C15 HfW2 (Fd-3m) by PET-OMat-S (machine-learned potential) => atomic volume 18 Å³/atom [measured: volume 18.28 Å³/atom (diffraction)]
monoclinic AgNiCoPdO4 (No. 10) by r2SCAN => atomic volume 11 Å³/atom
tetragonal MgAu2Al (No. 123) by r2SCAN => atomic volume 17 Å³/atom
Pd5BiSb (P4/mmm) by r2SCAN => atomic volume 18 Å³/atom
SrAg8In4 (I4/mmm) by r2SCAN => atomic volume 21 Å³/atom
monoclinic Ba2GdCl7 (No. 14) by r2SCAN+rVV10 => atomic volume 28 Å³/atom
TaPd2Pt8 (C2/m) by r2SCAN => atomic volume 15 Å³/atom
rhombohedral ScAuS2 (No. 160) by AM05 => atomic volume 20 Å³/atom
monoclinic InAlCl6 (No. 5), uniaxial [100] strain of +1% by HSE06+D3 => atomic volume 26 Å³/atom
orthorhombic Hf2ZnAl (No. 38) by LDA => atomic volume 18 Å³/atom
Co3Ni (P-6m2), +1% biaxial strain in the (0001) plane by MEAM (force field) => atomic volume 11 Å³/atom
MnFe6In3GaTiO18 (Pnn2) by r2SCAN+U => atomic volume 11 Å³/atom
LaPdGa (P-6m2) by AM05 => atomic volume 22 Å³/atom
cubic CsKNbVN4 (No. 216), 1/1 superlattice by HSE06 => atomic volume 19 Å³/atom
cubic Nb3CuN (No. 221) by LDA => atomic volume 14 Å³/atom
cubic SnSiO4 (No. 216) by PBEsol => atomic volume 22 Å³/atom